Crystal; Symmetry; System; Functional; Remark; Result; lab value
Ga3Cu2Y3; Cmcm; -; r²SCAN; -; "average Y Bader charge 1.62 e; average Cu Bader charge -0.87 e; average Ga Bader charge -1.04 e"; -
EuCa2NaF8; I4/mmm; -; r²SCAN; -; "main component Vzz of the EFG tensor at Na 0.029 ×10²¹ V/m²; asymmetry parameter of the electric field gradient at Na 0.00; absolute value of the nuclear quadrupole coupling constant of sodium 0.073 MHz; max. NQR freq. (Na) 0.037 MHz; main component Vzz of the EFG tensor at Ca 0.118 ×10²¹ V/m²; asymmetry parameter of the electric field gradient at Ca 0.00"; -
BiCrO4F; C2/m; -; r²SCAN; -; static relative permittivity 21.9; -
post-perovskite SnCaO3; -; -; PET-OMat-S+D3(BJ) (machine-learned potential); -; average volume per atom 12.4 A^3/atom; SnCaO3 (Pm-3m): volume = 10.97 Å³/atom (diffraction)
NbCaSi2O7; C2; -; r²SCAN; -; "B/G 2.47; longitudinal elastic wave velocity (vl) 7.95 km/s; vt 4.08 km/s; mean acoustic wave velocity 4.57 km/s; Debye temperature 592 K; glass limit of κ_lat 1.7 W/mK"; -
VCr3GaTe8; R3m; -; r2SCAN + spin-orbit coupling; -; "magnetic anisotropy constant K 1.87 MJ/m³; magnetocrystalline anisotropy (MCA) 1.0 meV per magnetic atom; magnetocrystalline anisotropy field μ₀H_A 14 T; κ (magnetic hardness) 4.57; theoretical maximum energy product 22 kJ/m³; net spin magnetization 0.34 T"; -
Rb3Cl2F; Immm; -; r2SCAN+rVV10; -; "hole effective mass along b 1.9 m_e; mh* (∥ a) 3.0 m_e; hole effective mass along the c axis 11 m_e"; -
Mg3BaGeN4; Cm; evaluated at temperature T = 300 K; r²SCAN; -; "a-axis phonon thermal conductivity κph 5.7 W/mK; κph ∥ b 9.7 W/mK; lattice thermal conductivity along the c axis 5.4 W/mK"; -
As2SeS2; P21/c; vacant selenium site; r2SCAN+rVV10 with HSE06 band edges; further charges may be stable; "zero-phonon line for electron capture in charge state +2 1.06 eV; classical ΔEb for nonradiative electron capture at charge +2 0.02 eV"; -
ordered Sn0.6Si0.3Ge0.1; R3m; +1% [11-20] uniaxial strain; r²SCAN; -; wavenumber of the lowest-lying optical phonon at the Brillouin zone centre (negative if imaginary) 32.19 cm⁻¹; -
Ga2Au3Rb; Pnma; -; Meep, on r2SCAN; -; "wire-grid PER at 193 nm 10.2 dB; wire-grid transmittance T at λ = 193 nm 22 %"; -
ScGd3O; Pm-3m; -; r²SCAN; -; "elastic constant C11 93.1 GPa; elastic constant C12 48.6 GPa; elastic constant C44 47.6 GPa"; -
Ca3Te2S; P-3m1; mobile electrons; HSE06 + spin-orbit coupling; -; "Seebeck coefficient at 900 K and a carrier concentration of 1e+18 cm⁻³ -629 uV/K; Seebeck coefficient at 900 K and a carrier concentration of 1e+19 cm⁻³ -432 uV/K; Seebeck coefficient at 900 K and a carrier concentration of 1e+20 cm⁻³ -239 uV/K; Seebeck coefficient at 900 K and a carrier concentration of 1e+21 cm⁻³ -82 uV/K"; -
Ru2CaO6; Pnma; -; r²SCAN; -; "energy above the convex hull 0.0 meV per atom; cohesive energy 5.18 eV atom⁻¹; D_calc 5.38 g/cm3"; -
AlMgON; Pca21; mobile electrons; r2SCAN + spin-orbit coupling; -; "Seebeck coefficient at 900 K and a carrier concentration of 1e+18 cm⁻³ -497 uV/K; Seebeck coefficient at 900 K and a carrier concentration of 1e+19 cm⁻³ -301 uV/K; Seebeck coefficient at 900 K and a carrier concentration of 1e+20 cm⁻³ -128 uV/K"; -
Ga2SiSe; I-42d; Ni on Ga's site; r2SCAN with HSE06 band edges; further charges may be stable; "(-/0) acceptor level above the valence band 0.78 eV; (-/0) acceptor level below the conduction band 0.97 eV; (2-/-) double acceptor level above the valence band 1.32 eV; (2-/-) double acceptor level below the conduction band 0.43 eV"; -
K3SbO4; P2/c; -; r²SCAN; -; "first-neighbor distance r(Sb–O) 1.95 angstrom; first-neighbor distance r(K–O) 2.51 angstrom"; -
NdTiO3; Pnma; -; HSE; 4f levels left out; computed Eg 1.91 eV; -
full-Heusler Co2MnSn(111)/face-centered cubic Pt(111) interface; -; -; r2SCAN+rVV10; -; "ideal work of separation (W_sep) 4.70 J/m2; d_min (film–substrate) 2.46 angstrom; work function difference (Co2MnSn minus Pt) -1.68 eV"; -
Sn3Pb4Ce3; Cmmm; -; r²SCAN; -; "average Ce Bader charge 1.32 e; average Pb Bader charge -0.43 e; average Sn Bader charge -0.74 e"; -
As50Se8Te42 glass; -; -; r2SCAN+rVV10; "a learned potential made the glass; this method failed its lab check; its conductivities tend to be low"; "κAF(300 K) 0.135 W/mK; thermal diffusivity coefficient at 300 K 0.105 mm²/s"; -
Sn0.57Si0.29W0.14O2.14 glass; -; -; r2SCAN+rVV10; a learned potential made the glass; "harmonic phonon specific heat at 100 K 0.171 kJ/(kg K); harmonic phonon specific heat at 150 K 0.251 kJ/(kg K); harmonic phonon specific heat at 200 K 0.315 kJ/(kg K); harmonic phonon specific heat at 250 K 0.365 kJ/(kg K); harmonic phonon specific heat at 300 K 0.404 kJ/(kg K); harmonic phonon specific heat at 400 K 0.458 kJ/(kg K)"; -
a-Ti0.7Ca0.3O1.7–4H-SiC interface; -; -; r2SCAN with hybrid band edges; a learned potential made the glass; valence band lineup (4H-SiC measured from Ti0.7Ca0.3O1.7) 2.269 eV; -
CoLaP2; P4/nmm; -; r²SCAN; -; occupied P 3p band center relative to the Fermi level -3.76 eV; -